monoclinic TiPb₃O₅ (space group P2₁), at 300 K by r²SCAN -> median mean free path of heat-carrying phonons 18 nm, κ-weighted median phonon speed 1.5 km s⁻¹, median phonon scattering time for heat-carrying modes 12 ps
CoRu (space group Pmma), neutral Ru vacancy, Ru-rich by r²SCAN -> unrelaxed formation energy E_f 2.06 eV, change in total magnetization 0.1 μ_B
cubic PdRhFeMg (space group F4̄3m) by r²SCAN -> saturation magnetisation μ_0M_s 0.85 T, spin polarization of the density of states at the Fermi level -76 %
alpha-Al2O3 (space group R-3c) by r²SCAN -> hole self-trapping energy 0.81 eV, depth of the hole polaron level 2.33 eV
rhombohedral Hg₆Th (space group R3̄) by r²SCAN -> V/N 25.0 Å^3/atom
monoclinic GaK₃O₃ (space group C2/m) by HSE06 -> calculated band-gap energy 4.33 eV
tetragonal AuRh₂Ru (space group P4/mmm) by r²SCAN -> D(EF) with spin-orbit interaction 0.87 per eV per atom
quadruple perovskite V₄Cu₃NaO₁₂ by r²SCAN -> heat of formation -2.03 eV atom⁻¹
Ru3PtGa4 (space group R-3m), neutral Ga vacancy (8-fold site), 32-atom cell, from the pure elements by r²SCAN+SOC (remark: doubtful: it includes the strain energy of another functional's geometry) -> E_f 2.52 eV
ZrNiRuIn (space group F-43m) by r²SCAN -> imaginary part of the interband dielectric function at 3 eV 14, imaginary part of the interband dielectric function at 5 eV 9.1
rhombohedral V₄Mn₃GdO₁₂ (space group R3̄) by r²SCAN+U -> μ_Gd 6.97 μ_B, μ_Mn 3.65 μ_B
orthorhombic Zn₂SrSb₂ (space group Pnma), temperature: 300 by r²SCAN+rVV10 -> LTC in the direction of easiest heat flow at 300 K from the phonon Boltzmann equation at the r2SCAN level 1.66 W/mK, isotope-pure κph at T = 300 K, averaged over directions (BTE, r2SCAN) 1.03 W/mK, fractional four-phonon contribution to the inverse lifetime of heat-carrying phonons at 300 K from Boltzmann transport theory at the r2SCAN level 12.6 %, phonon MFP at 50% of cumulative κL at 300 K from the Boltzmann transport equation with r2SCAN 6.6 nm, κph,a (300 K, r2SCAN BTE) 0.66 W/mK, component of the lattice thermal conductivity tensor along b at 300 K (DFT-r2SCAN, BTE) 1.66 W/mK; vs measured: Zn2SrSb2 (P-3m1): thermal conductivity = 2.18 W/(m K) (295 K, less the electrons' part, published total)
rhombohedral Al₃PdZr₂ (space group R3̄m) by HISS -> V/N 17.2 Å^3/atom
monoclinic AlGa₅N₂As₄ (space group Cm), +3% uniaxial strain along [001] by r²SCAN -> maximum distance from As to its first-shell neighbors 2.592 Å, average Poisson strain -0.804 %
monoclinic NpInTl₂Br₈ (space group P2/m) by r²SCAN+U -> electric field gradient Vzz at Tl 7.75 ×10²¹ V/m², (Vxx − Vyy)/Vzz at the Tl site 0.78, electric field gradient Vzz at In -13.8 ×10²¹ V/m², (Vxx − Vyy)/Vzz at the In site 0.14, abs(CQ) for In 257 MHz, frequency of the uppermost In NQR line 42.8 MHz
tetragonal Zr₂Si₂SeS (space group P4mm) by r²SCAN -> wavelength at the reflectance minimum 410 nm, minimum reflectance of the dip 40 %
cubic Rh₇Yb₄Sb₆ (space group Im3̄m) by r²SCAN -> ratio of absorption cross-section to particle volume for a small sphere suspended in water at wavelengths of 400 to 700 nm 18 μm²/μm³, ratio of absorption cross-section to particle volume for a small sphere suspended in water at wavelengths of 700 to 1350 nm 5.3 μm²/μm³
orthorhombic BiTaO₄(100)/γ-Li₃PO₄(100) junction by r²SCAN+rVV10 with HSE06 band edges -> valence band offset ΔEv (positive if lower in Li₃PO₄) 0.81 eV, conduction band offset ΔEc (positive if lower in Li₃PO₄) -2.94 eV
tetragonal Al₃RhFe₂ (space group P4/mmm) by r²SCAN -> net spin moment 0.00 μB per atom
CuBe2GaS4 (space group I-42m), holes by HSE06 + SOC -> maximum PF/τ at 300 K 13 ×10¹⁰ W/(m K² s), maximum PF/τ at 600 K 44 ×10¹⁰ W/(m K² s), maximum PF/τ at 900 K 72 ×10¹⁰ W/(m K² s)
monoclinic HfCu₂Se₃ (space group C2/m) by HSE06 -> ion-clamped dielectric constant 8.27, optical refractive index 2.88, birefringence Δn 0.292, normal-incidence reflectivity from ε∞ 0.234, electronic polarisability 21.2 Å³ per formula unit
trigonal IrTlKF₆ (space group P3̄1c) by r²SCAN shifted to the HSE06 gap -> calculated absorption onset relative to the band gap 0.04 eV, photon energy at which the direct absorption coefficient reaches 10 μm⁻¹ 4.24 eV, direct-transition absorption coefficient α(589 nm) 2.1 per μm, ideal solar conversion efficiency of a 0.5 micron thick PV cell without phonon-assisted absorption 7.4 %
cubic IrOsSc₂ (space group Fm3̄m), 193Ir Mössbauer effect by r²SCAN -> isomer shift (IS) at the Ir site relative to Ir metal 1.18 mm/s, Ir Mössbauer ΔEQ 0.00 mm/s
C11H9ClN2O4 (space group P-1) by r²SCAN+rVV10 shifted to the HSE06 gap -> real part of the refractive index at 589 nm with the electric field 16° off the b axis 1.64, refractive index at 589 nm nearly normal to the bc plane 2.05, refractive index at 589 nm at 34° to the c axis 3.19